Experimental results

Ca3Fe2Si3O12 (andradite, Ia-3d, Z = 8, synthetic end member) | measured | unit cell volume 1750 Å³
C10H6Cl2CuI4N2 (P-1, Z = 1, 293 K, diffraction) | measured | unit cell volume 452 Å³
K2Mn2(SO4)3 (langbeinite, P213, Z = 4, 298 K) | measured | unit cell volume 1040 Å³
Cs3Ho2Br9 (Cs3Tl2Cl9 type, R-3c, hexagonal axes, 84 atoms per cell, Guinier powder diffraction) | measured | unit cell volume 3100 Å³